Computed values

| Compound | Symmetry | System | Theory | Remark | Computed band gap [eV] | experiment |
|---|---|---|---|---|---|---|
| SrTaO2N | Ama2 | - | HSE | - | 2.1 | SrTaO2N (perovskite, I4/mcm): optical gap 2.1 eV (powder, from absorption onset wavelength, diffuse reflectance) |
| orthorhombic Zn7P10 | Fdd2, No. 43 | - | HSE | - | 2.1 | - |
| tetragonal VGeP | P4/nmm, No. 129 | - | HISS | - | 0.0 | - |
| triclinic C16H28N10NiO10 | P-1, No. 2 | - | HSE | - | 5.0 | - |
| tetragonal RbK2TaSe4 | I-42m, No. 121 | - | DFT-LDA | - | 2.1 | - |
| wurtzite ZnS | P6_3mc, No. 186 | - | r2SCAN+D3 | - | 2.9 | band gap 3.91 eV (2H, 2 K, gap at Gamma) |
| triclinic BaSbSe2F | P-1, No. 2 | - | r2SCAN+rVV10 | - | 1.4 | - |
| CaCe(CO3)2F | C2/c | - | HSE | - | 4.7 | - |
| monoclinic Fr2Te5 | C2/m, No. 12 | - | r2SCAN+rVV10 | - | 0.8 | - |
| orthorhombic SnTe | Pnma, No. 62 | - | HSE | - | 0.5 | SnTe (Fm-3m): band gap 0.2 eV |
| monoclinic C32H22CuF2N6S4 | C2/m, No. 12 | - | HSE | - | 2.0 | - |
| orthorhombic CsTbZnTeSe2 | Cmcm, No. 63 | - | r2SCAN+rVV10 | 4f levels left out | 2.2 | - |
| (001) monoclinic SrCuBiS3 surface | P2_1/m, No. 11 | 8.4 Å film | r²SCAN | - | 1.8 | - |
| rhombohedral Hg6ZnS2Se5 | R3m, No. 160 | - | PBE0 | - | 0.6 | - |
| orthorhombic MoF6 | - | - | r2SCAN+rVV10 | - | 4.5 | - |
| tetragonal Ca6VO8 | I4/mmm, No. 139 | - | HSE | - | 2.7 | - |
| tetragonal Cs2UOBr5 | I4mm, No. 107 | - | HSE | - | 3.7 | - |
| rhombohedral RbBrCl2 | R-3m, No. 166 | - | vdW-DF-cx | - | 2.0 | - |
| orthorhombic ordered Si0.5Ge0.25Sn0.25 | Pmm2, No. 25 | +3% biaxial strain in the (001) plane | r²SCAN | - | 0.2 | - |
| (100) orthorhombic SnGe5 surface | Cmc2_1, No. 36 | 12.3 Å film, hydrogen-capped | HISS | - | 1.6 | - |
| tetragonal AgBiOSe | P4/nmm, No. 129 | - | HSE | - | 1.1 | band gap 0.96 eV (powder, optical characterization) |
| monoclinic RaIn2F8 | C2/m, No. 12 | - | HSE | - | 5.9 | - |
| TaWAl | Fmm2 | - | HSE | - | 0.0 | - |
| orthorhombic Ir2InB | Cmcm, No. 63 | - | mBEEF | - | 0.0 | - |
| cubic CaPt3O4 | Pm-3n, No. 223 | - | r²SCAN | - | 0.0 | - |
| Ca2Cu3Ga | P63/mmc | (10-10) surface, 9.2 Å film | r²SCAN | - | 0.0 | - |
| Sc2InN | P63/mmc | (10-10) surface, 11.2 Å film | HSE | - | 0.0 | - |
| hexagonal NbNiCuAl | P-6m2, No. 187 | - | HISS | - | 0.0 | - |
| cubic Sr2MgFeO6 | Fm-3m, No. 225 | - | HSE | - | 0.0 | - |
| As2Se3 | C2/m | at 3 GPa | DFT-LDA | - | 0.5 | As2Se3 (amorphous) at ambient pressure: optical gap 1.76 eV (300 K, liquid quenched) |
| (110) monoclinic In6PSb5 surface | C2/m, No. 12 | 7.9 Å film | SG4 | - | 0.3 | - |
| monoclinic Mg3Pt6CoNi2 | C2/m, No. 12 | - | SOGGA | - | 0.0 | - |